Calculated properties

| Formula | Space group | Case | Method | Remark | Result | observed |
|---|---|---|---|---|---|---|
| Ni | Fm-3m | spins alternating (001) planes | LDA | - | largest spin moment on one atom 0.000 μB | Ni (Fm-3m): ordered moment = 0.6 μB (for Ni, reduced to saturation at 0 K) |
| perovskite KVF3 | - | - | WC | not the ground state | largest spin moment on one atom 2.273 μB | - |
| Pb2SnI6 | P-3m1 | neutral Sn vacancy, 36-atom cell | r2SCAN+rVV10 | - | largest spin moment on one atom 0.158 μB | - |
| VSnS4 | P3m1 | +1% biaxial strain in the (0001) plane | PBE+D3(BJ) | - | largest spin moment on one atom 1.126 μB; energy relative to the unstrained cell 1.713 meV/atom; mean in-plane stress, positive in tension 1.496 GPa | - |